tetragonal Bi$_{2}$CdS$_{4}$ (space group I$\bar{4}$2d)
functional: r2SCAN+rVV10
average volume per atom: 26 Å³/atom

CsGaSe$_{2}$-mC16, start: r²SCAN
functional: G0W0 from r2SCAN
minimum direct G0W0 band gap (r2SCAN starting point): 4.39 eV
difference between the direct and fundamental band gaps (G0W0 from r2SCAN): 0.03 eV

YNi3Be (space group Pm-3m)
functional: DFT-r2SCAN
largest site-resolved magnetic moment: 0.15 μB
μ_0M_s: 0.08 T
Fermi-level spin polarization magnitude: 19 %

Sr5V2P2O6 (space group P63/mmc)
functional: r2SCAN+U
D$_{calc}$: 3.66 g/cm^3

tetragonal NaMnBi (space group P4/nmm), spins: c
functional: r2SCAN with spin-orbit coupling
E$_{inv}$ (r2SCAN, negative for inverted bands): 0.73 eV

full-Heusler ScPd$_{2}$Sn
functional: DFT-r2SCAN
average volume per atom: 18 Å³/atom
lab value: volume 17.19 Å³/atom (diffraction)

orthorhombic Tl$_{2}$Ag$_{2}$SnTe$_{4}$ (space group Fmm2)
functional: DFT-HSE06
calculated smallest direct gap: 1.15 eV
D$_{calc}$: 7.22 g/cm^3

Zn3WN4 (space group P-43m)
functional: DFT (LDA)
average volume per atom: 12 Å³/atom

orthorhombic indium(III) telluride (space group Imm2)
functional: r2SCAN with spin-orbit coupling
r²SCAN single-axis weight of the spin polarisation at the bottom of the conduction band: 100 %
CBM spin splitting (r2SCAN): 7 meV
fraction of the valence-band-edge spin texture along a single axis (r2SCAN): 89 %
spin splitting at the top of the valence band with the r2SCAN meta-GGA: 7 meV
α$_{R}$ (CBM, r2SCAN): 0.50 eV Å

PdAuSiSb (space group P3m1)
functional: DFT-PBEsol
remark: doubtful: the cell is unstable against strain in DFT
c$_{11}$: 143.1 GPa
c$_{12}$: 103.1 GPa
c$_{13}$: 97.79 GPa
c$_{33}$: 167.7 GPa
c$_{44}$: -16.71 GPa

2H-lead iodide (space group P$\bar{3}$m1), 2D slab, thickness of 3 layers
functional: PET-MAD-S 1.6+D3(BJ) (machine-learned potential)
cleaving energy: 0.2 J/m²

monoclinic Ni$_{3}$MnO$_{4}$ (space group C2/m)
functional: a learned potential, quasi-harmonic to first order, on a structure that the potential relaxed and DFT didn't
average linear thermal expansion coefficient at 300 K (machine-learning potential): 9.8 ×10⁻⁶ K⁻¹
average coefficient of linear thermal expansion between 300 and 1000 K from a machine-learned interatomic potential: 11.4 ×10⁻⁶ K⁻¹
average Grüneisen parameter at 300 K from a machine-learning potential: 1.61
constant-volume temperature derivative of pressure at 300 K from a machine-learned force field: 5.74 MPa/K

HgVO3 (space group C2/m)
functional: DFT-r2SCAN
D$_{calc}$: 6.42 g/cm^3
decomposition energy (negative if stable): 12 meV/atom
atomisation energy per atom: 4.60 eV atom⁻¹

cubic Ni$_{3}$Ga$_{4}$Si$_{3}$ (space group Im$\bar{3}$m)
functional: PBEsol, at 300 K with vibrations
vibrationally corrected PBEsol equilibrium volume at 300 K: 14.06 Å³/atom

cubic potassium thioantimonate (space group I$\bar{4}$3m)
functional: DFT-PBE
magnetization M: 0.0 μB/atom

tetragonal barium sulfate (space group I4$_{1}$/amd)
functional: DFT-r2SCAN
D$_{calc}$: 4.48 g/cm^3
decomposition energy (negative if stable): 38 meV/atom
atomisation energy per atom: 5.14 eV atom⁻¹
lab value: BaSO4 (Pnma): cohesive energy 2929 kJ/mol (298 K, standard enthalpy of atomisation); BaSO4 (rhombic, Pnma): density 4.5 g/cm³

cubic iodine (space group Im$\bar{3}$m)
functional: DFT-PBE
ΔE$_{f}$: 0.1 eV atom⁻¹

wurtzite Si$_{0.5}$Ge$_{0.5}$ (space group P6$_{3}$mc)
functional: GFN1-xTB (tight binding)
average volume per atom: 23 Å³/atom

rutile ZnF2 (space group P42/mnm), at 16 GPa
functional: GW (G0W0 from PBEsol)
calculated energy band gap: 7.4 eV
lab value: ZnF2 (P42/mnm) at ambient pressure: band gap 7.0 eV

orthorhombic cesium zinc phosphate (space group Pnma)
functional: r2SCAN+rVV10 with independent particles and HSE06's gap
IPA optical dielectric constant: 2.62
Abbe number: 69.6
polarization anisotropy of the absorption onset: 0.07 eV
absorption coefficient at 589 nm: 0.00 per μm

C14 ZrV$_{2}$, without spin polarization
functional: DFT-r2SCAN
D$_{calc}$: 6.51 g/cm^3
atomisation energy per atom: 4.95 eV atom⁻¹
DOS at E$_{F}$: 1.67 per eV per atom
lab value: ZrV2 (Fd-3m): density 6.4 g/cm³

hexagonal IrCu (space group P$\bar{6}$m2), +1.5% biaxial strain parallel to (0001)
functional: DFT-PBEsol
lattice constant a: 2.694 Å
length of lattice vector c: 4.225 Å
D$_{calc}$: 16.00 g/cm^3
mean distance to the closest neighbouring atom: 2.623 Å
smallest first-neighbour distance of copper: 2.623 Å
longest Cu bond length in the first coordination shell: 2.694 Å

orthorhombic ZnMnO$_{2}$ (space group Pna2$_{1}$)
functional: DFT-r2SCAN
largest site-resolved magnetic moment: 3.93 μB
μ_0M_s: 0.00 T
energy by which FM order is favored over the best competing order: -121 meV per magnetic atom

tetragonal ordered Ta$_{0.5}$Nb$_{0.5}$Ru (space group P4/mmm)
functional: DFT-r2SCAN
lowest ω$_{opt}$(Γ) (< 0 if imaginary): 105.5 cm-1